Reported measurements

- MoTe2 (2H hexagonal, P63/mmc, Z = 2, powder, 300 K, X-ray pair distribution function refinement): unit cell volume (experimental) 149.7 Å³, or 24.95 Å³ per atom
- YCrB4 (Pbam, 24 atoms per cell, single crystal, 294 K, single-crystal X-ray diffraction): unit cell volume (experimental) 236.4 Å³, or 9.85 Å³ per atom
- CuNCS (β, 3R, R3m, hexagonal axes, 12 atoms per cell, single crystal, X-ray diffraction): unit cell volume (experimental) 211.9 Å³, or 17.66 Å³ per atom
- Sr2MgH6 (P-3m1, Z = 1, 293 K, powder diffraction): unit cell volume (experimental) 111.7 Å³, or 12.41 Å³ per atom
- C5H10O3N2 (P212121, Z = 4, 12 K, diffraction): unit cell volume (experimental) 688.3 Å³, or 8.60 Å³ per atom
- Pt (Fm-3m, 4 atoms per cell, diffraction): unit cell volume (experimental) 60.24 Å³, or 15.06 Å³ per atom
- NaCu4As2 (CaCu4P2 type, R-3m, hexagonal axes, Z = 3): unit cell volume (experimental) 347.8 Å³, or 16.56 Å³ per atom
- Sn2PH5C6SO7 (P-1, 44 atoms per cell, 293 K, diffraction): unit cell volume (experimental) 571 Å³, or 12.98 Å³ per atom
- InBi (P4/nmm, 4 atoms per cell, diffraction): unit cell volume (experimental) 119.5 Å³, or 29.88 Å³ per atom
- TiO2 (I41/amd, Z = 4, diffraction): unit cell volume (experimental) 130.4 Å³, or 10.86 Å³ per atom
- MoB2 (AlB2 type, P6/mmm, Z = 1): unit cell volume (experimental) 25.08 Å³, or 8.36 Å³ per atom
- YAl2Si2 (P-3m1, Z = 1, diffraction): unit cell volume (experimental) 100.3 Å³, or 20.06 Å³ per atom